formula  space group  system  experiment  functional  volume [Å^3/atom]
ordered Sc0.5Al0.5N  R-3m  -  -  LDA  9.5
CuAl  P213  -  CuAl (C2/m): volume = 14.03 Å³/atom (diffraction)  PBEsol  13.3
vacancy-ordered double perovskite rubidium hexabromostannate(IV)  Fm-3m  -  -  PBEsol  33.3
SnAgSc  Pnma  no spin  SnAgSc (P-62m): volume = 20.94 Å³/atom (293 K, diffraction)  r²SCAN  21.4
ZrSSe  Imma  -  -  PBE  25.3
In2PSb  P3m1  -  -  PBE  31.4
dimagnesium silicate  Fd-3m  +2.4% uniaxial strain along [001]  unstrained Mg2SiO4 (Fd-3m): volume = 9.36 Å³/atom (diffraction)  PET-OMAD-S (machine-learned potential)  9.6
Nb2Mn3Fe  P63/mmc  -  -  r²SCAN  13.9
LuUO4  I41/amd  -  -  r²SCAN  12.4
SnPt2Mg2Si  Pmc2_1  -  -  r²SCAN  17.8
iodosodalite (Al3Na4Si3O12I)  -  -  volume = 16.02 Å³/atom (293 K, diffraction)  r²SCAN  15.9
KNO2  P21/c  -  KNO2 (Cm): volume = 18.41 Å³/atom (diffraction)  r²SCAN  17.6